Calculated properties

At the DFT (r2SCAN) level, Li$_{2}$CuVS$_{4}$ (P222) (temperature: 300) shows a κ$_{ph}$ ∥ c (300 K, BTE, r2SCAN) of 10.96 W/m-K.

In the lab, Y2In (P63/mmc) shows a volume of 28.26 Å³/atom (diffraction). At the r2SCAN+SOC level, Y2In (P63/mmc) shows a mean atomic volume of 28.4 Å3/atom.

At the DFT-LDA level, Ca3Ag2Si (P4/mmm) shows an electronic density of states near the Fermi level (within about 0.2 eV) of 0.477 states/eV per atom.

At the DFT (r2SCAN) level, MnFe$_{3}$ (P6$_{3}$/mmc) shows a Re ε$_{r}$ at 633 nm wavelength of 1.6 and an imaginary part of the dielectric function at 633 nm of 33.

According to DFT (r2SCAN), MnGa$_{2}$Se$_{3}$S (P1) has a bulk modulus B$_{0}$ of 40 GPa.

At the hybrid DFT (HSE06) level, the (Ta$_{\mathrm{W}}$–O$_{\mathrm{Se}}$) defect complex in 2H-WSe$_{2}$ shows a binding energy E$_{b}$ (Fermi level at the valence band maximum, energy released on pairing) of 0.40 eV, a binding energy E$_{b}$ (Fermi level in the middle of the gap, energy released on pairing) of 0.25 eV, a binding energy E$_{b}$ (Fermi level at the conduction band minimum, energy released on pairing) of 0.25 eV and a binding energy E$_{b}$ (neutral pair from neutral constituents, energy released on pairing) of 0.40 eV.

According to mBEEF, FeGa$_{2}$Al$_{6}$ (P$\bar{6}$2m) has an electronic density of states near the Fermi level (within about 0.2 eV) of 0.281 states/eV per atom, a spin polarization near E$_{F}$ of 6.03 % and a largest local spin magnetic moment μ$_{spin}$ of 0.786 μ_B.

According to r2SCAN+U, Cr$_{4}$OF$_{11}$ (C2) (absolute temperature 600 K) has a median mean free path of heat carriers of 16 nm, a median v$_{g}$ of heat-carrying phonons of 3.7 km/s and a thermal-conductivity-weighted median phonon lifetime of 4.1 ps.

At the DFT (r2SCAN) level, Fe$_{2}$Pd$_{8}$Sb (C2/m) shows a DOS(E$_{F}$) of 0.51 per eV per atom.

According to r2SCAN+rVV10 with HSE06 band edges, Bi$_{2}$OS$_{2}$(001) (P4/nmm) grown on InSb(110) (F$\bar{4}$3m) has a valence band offset (Bi$_{2}$OS$_{2}$ relative to InSb) of -0.835 eV.

At the DFT (r2SCAN) level, LaCuZn (Pmma) shows a bare conduction-electron plasma energy E$_{p}$ of 4.16 eV, a lowest principal unscreened plasma frequency of 3.83 eV, a lowest plasmon energy of 11.94 eV, a −Re(ε)/Im(ε) at a wavelength of 633 nm of 1.1, an absorptance averaged over the solar spectrum in the opaque limit of 31 % and a visible light transmission (VLT) through a 10 nm film of 38 %.

According to DFT (r2SCAN), Ba$_{4}$Ir$_{3}$O$_{10}$ (P2$_{1}$/c) has a Bader partial charge averaged over Ba sites of 1.61 e, a Bader partial charge averaged over Ir sites of 1.63 e and a Bader partial charge averaged over O sites of -1.13 e.

According to DFT (r2SCAN), NbMo$_{2}$B$_{4}$ (Immm) has a plasma frequency of 5.86 eV, an rms electron group velocity at E$_{F}$ of 6.17 ×10⁵ m/s, a ρ$_{0}$ × λ of 9.50 ×10⁻¹⁶ Ω m², an ω$_{p}$,min of 5.40 eV, a largest intraband plasma frequency of 6.10 eV and a ρ$_{0λ}$ along the best axis of 8.79 ×10⁻¹⁶ Ω m².

According to r2SCAN+rVV10, the (110) surface plane of NaGaSe$_{2}$ (I4/mcm) (remark: may be polar) has a surface energy per unit area of 1.04 J m⁻².

According to DFT (r2SCAN), La$_{2}$AgAu$_{3}$Zn$_{4}$ (P$\bar{4}$m2) has a second-order elastic constant C$_{11}$ of 97.7 GPa, a second-order elastic constant C$_{12}$ of 86.5 GPa, a second-order elastic constant C$_{13}$ of 83.1 GPa, a second-order elastic constant C$_{33}$ of 110 GPa, a second-order elastic constant C$_{44}$ of 27.9 GPa and a second-order elastic constant C$_{66}$ of 5.5 GPa.

At the BEEF-vdW level, C$_{8}$H$_{2}$Cl$_{4}$O$_{4}$ (C2/m) shows a mean atomic volume of 15.7 Å3/atom.